Calculated properties

Calculations on TaMo2 [P-3m1] with PET-MAD-S 1.6 (machine-learned potential) yield a stiffness matrix element C44 of 87.48 GPa, a Poisson's ratio (Hill) of 0.297, a speed of sound (longitudinal, polycrystalline) of 4.788 km s⁻¹, a polycrystalline transverse sound velocity of 2.572 km s⁻¹ and an elastic Debye temperature θ_D of 336.4 K.
Calculations on Zn2CdS3 [Cmc2_1] with GGA-PBE yield an ε_s of 10.
With LDA, we obtain for the B-type CoSi2 contact to 3 × 10²⁰ cm⁻³ doped Si with 1/3 monolayer of As in atomic plane 2 an energy barrier for electrons of 0.113 eV, an interfacial work of separation of 3.16 J/m2, a depth of the electron chemical potential in the slab's own bands of 0.00 eV and a log10 specific contact resistivity, n-type of -9.32 Ω cm².
With r²SCAN, we obtain for Y2ZnGa2O7 [P6_3mc] an E_form of -2.7 eV per atom.
With r²SCAN, we obtain for GdOs3B2 [P6/mmm] a largest atom-resolved magnetic moment of 7.08 Bohr magnetons, a saturation magnetic polarisation J_s of 0.97 T, a Fermi-level spin polarization magnitude of 5 % and an energy of the lowest non-ferromagnetic order relative to the ferromagnetic state of 15 meV per magnetic atom.
Calculations on CsRb2TlSe2 [P2_1/m] with r2SCAN+rVV10 yield a bulk modulus B_0 of 18 GPa.
Calculations on MgPbSnSe3 [P3m1] with LAK yield an E_form of -0.7 eV per atom.
Measurements on BaS (Fm-3m) find a bulk modulus of 55.6 GPa. With GGA-PBEsol, we obtain for rock-salt barium sulfide [Fm-3m] a bulk modulus B_0 of 47 GPa.
With r2SCANh, we obtain for InAlSiO4 [P2_1/c] a calculated electronic band gap of 3.1 eV.
With r²SCAN, we obtain for ZrBeSi [P6_3/mmc] a volume per atom of 15 Å³ per atom.
When unstrained TaAl3 (I4/mmm) is measured, the resistivity is 141.9 μΩ cm. Calculations on TaAl3 (tantalum trialuminide) [I4/mmm] (at the lattice parameters of HfAl3) with GGA-PBEsol (remark: doubtful) yield an electrical resistivity at 300 K of 33 μΩ-cm.
With HSE06@PBE, we obtain for SrC2 (strontium carbide) [I4/mmm] (at the lattice parameters of CaC2) a calculated smallest direct gap of 3.177 eV.
Experiment gives TiB (Pnma) a volume of 10.67 Å³/atom (diffraction). Calculations on TiB (titanium monoboride) [Pnma] with GGA-PBEsol yield a volume per atom of 10 Å³ per atom.
Calculations on Pt2In3 [P-3m1] with r²SCAN yield a density of 12.13 g/cm3, an energy above the lowest-energy combination of other phases of 14 meV/atom, a cohesive energy (E_coh) of 4.31 eV per atom and a total DOS at the Fermi energy of 0.21 per eV per atom.
Experiment gives AgCl (Fm-3m) a band gap of 3.0 eV. Calculations on TlI-type silver chloride with HSE yield a calculated electronic band gap of 1.9 eV.
With an independent-particle absorption spectrum (r2SCAN+rVV10, shifted to G0W0's gap), we obtain for AlOCl [Pca21] a calculated absorption onset relative to the band gap of 0.14 eV.
Calculations on SrSnP [P4/nmm] with phonons alone in r2SCAN, at 300 K yield a r2SCAN electron mean free path at 300 K of 5.8 nm.
With GGA-PBE, we obtain for CoCrO3 [R32] a volume per atom of 9 Å³ per atom.
Calculations on Lu2Fe3Co [P6_3/mmc] with r²SCAN yield an E_form of -0.1 eV per atom.
Calculations on KLi2NbS4 [I-42m] with r2SCAN+D3 yield a volume per atom of 23 Å³ per atom.
With r2SCAN+rVV10 with independent particles and HSE06's gap, we obtain for SrCuTeF [P4/nmm] an ε_∞ (IPA) of 6.09, a polarization-dependent absorption edge shift of 0.64 eV, a theoretical maximum solar cell efficiency for a film 500 nm thick of 5.2 % and an absorption coefficient at 589 nm of 0.00 per μm.
With GGA-PBE, we obtain for delafossite YCuO2 [R-3m] (uniaxial strain ε = +1% along [0001]) (remark: without LO-TO splitting) a highest-frequency Γ mode without LO–TO splitting of 640 1/cm.
Calculations on Li2GeSiO5 [Cm] with r²SCAN yield a volume per atom of 14 Å³ per atom.
With PET-OMat, harmonic, on a structure that the potential relaxed and DFT didn't, we obtain for GdFe2H6 [Fm-3m] (element: H) a lowest Γ-point optical phonon frequency from a machine-learned potential (negative if imaginary) of 162 1/cm, a ML-potential frequency of the top Gamma-point phonon excluding the LO shift of 1579 1/cm, a lowest vibrational wavenumber among modes that double the unit cell (machine-learned force field, negative when imaginary) of 80 1/cm, an imaginary soft-mode frequency from an ML potential (most negative value, 0 if none) of 0 1/cm, a maximum phonon frequency (machine-learning potential) of 1583 1/cm and an average vibrational frequency calculated with a machine-learned force field of 644 1/cm.